Simulation summary

compound	symmetry	case	method	remark	result	measured
CdZn2Sb2	#164	-	PBE+D3(BJ)	-	volume 23.8 Å³ per atom	-
CsLa3Te4	R-3m	-	r2SCAN	-	energy of formation -1.80 eV per atom	-
hcp Lu	-	+3% equibiaxial strain in (0001)	PBEsol	-	lowest optical phonon at the zone centre (negative if imaginary) 75.54 cm⁻¹; resistivity from phonons at 300 K (in the basal plane) 53.14 μΩ cm; resistivity from phonons at 300 K (along c) 22.33 μΩ cm; electron-phonon coupling constant λ 0.517; electrons' mean free path at 300 K 2.957 nm	unstrained Lu (P63/mmc): resistivity = 76.6 μΩ cm (in the basal plane, 295 K, handbook value), resistivity = 34.7 μΩ cm (along c, 295 K, handbook value), electron–phonon coupling constant = 0.31
Cs2Te2Br	I4/mmm	-	PBEsol	-	volume 40.0 Å³ per atom	-
A-site-ordered perovskite YbCu3Mn4O12	-	-	r2SCAN	the magnetic order is undecided	largest atomic moment 2.64 μB; magnetisation 0.56 T; size of the spin polarisation at Fermi level 100 %	-
Li2RhCu	#166	-	r2SCAN	-	density 5.78 g/cm³; cohesive energy 3.19 eV/atom; states at Fermi level 0.403 per eV per atom	-
TiWC	#156	-	PBE	-	energy of formation -0.50 eV per atom	-
Li3NbOCl5	#65	-	r2SCAN+rVV10	without LO-TO splitting	top optical phonon 414 cm⁻¹	-